Simulation summary

compound; symmetry; case; method; remark; calculated bandgap [eV]; expt.
AgNbSe2; P6_3/mmc; -; DFT-HSE06; -; 0.00; -
Zr6FeGaSn; P-6; -3% biaxial strain in the (0001) plane, other dimensions held; LAK; -; 0.00; -
Cd3SiAs6; Pnn2; -; DFT-HSE06; -; 1.05; -
WCo4Ga3; P4/mmm; -; optB88-vdW; -; 0.00; -
Hf6SnBi2; P-62m; +1.5% uniaxial strain along [0001]; DFT-HSE06; -; 0.00; -
USb; P6_3/mmc; starting prototype: wurtzite; DFT-r2SCAN; -; 0.00; USb (NaCl type, Fm-3m): band gap 0 eV (metallic, no gap)
Ce5ON4; Immm; -; DFT-HSE06; -; 0.00; -
Ba2CrO3Cl; P4/nmm; -; DFT-HSE06; -; 3.36; -
CoNiW2P4; P-3m1; P = 3 GPa; AM05; -; 0.00; -
NaTlFe2I8; C2/m; -; r²SCAN+U+rVV10; -; 1.38; -
IrSbTe; P213; -; DFT-HSE06; -; 1.26; -
In5N4P; R3m; (11-20) facet, 5.4 Å thin film; HSE12; -; 1.28; -
Pd2Au3CuSn6; C2/m; -; DFT-r2SCAN; -; 0.00; -
PtSi3P2; P1; -; evGW0; -; 1.13; -
K2BaCr2O8; R-3m; -; DFT-HSE06; -; 4.39; -
Sr2Pt6SnSi; C2/m; -; DFT-r2SCAN; -; 0.00; -
Zr6RuN4; Cmcm; -; DFT-HSE06; -; 0.00; -
RbKCaH4; I4mm; strained +5.4% in shear between [001] and [100]; DFT-PBEsol; -; 3.05; -
Rb2Li14Hf3O14; Immm; -; DFT-HSE06; -; 6.37; -
ScNbB4; Immm; -; DFT-r2SCAN; -; 0.00; -
RbGeP; R3m; -; M05; -; 2.10; -
GaAl4As2Sb3; I-4m2; -; DFT-HSE06; -; 1.58; -
Mg12Zn2AlMoTe16; I-42m; -; DFT-HSE06; -; 1.16; -
B6As5N; P31m; -; DD-PBE0; -; 1.46; -
GaAl3N2P2; Pm; uniaxially strained by +1.5% along [001]; DFT (LDA); -; 0.51; -
NaSbO3; Fd-3m; -; DFT-HSE06; -; 3.53; NaSbO3 (ilmenite, R-3): band gap 3.6 eV
SrSnC; P2_1/m; -; DFT-r2SCAN; -; 0.00; -
NdGaO3; Pnma; -; DFT-HSE06; 4f levels left out; 5.59; band gap 3.8 eV (single crystal)
AgZn2GaS4; I-42m; -; DD-RSH-CAM; -; 3.28; -
ximengite (BiPO4); -; -; DFT-HSE06; -; 5.78; BiPO4 (P21/c): band gap 3.92 eV (powder, diffuse reflectance)
WTiRu2C4; Pmm2; -; DFT (LDA); -; 0.00; -
CsCl-type RhGa; -; -; M11-L; -; 0.00; -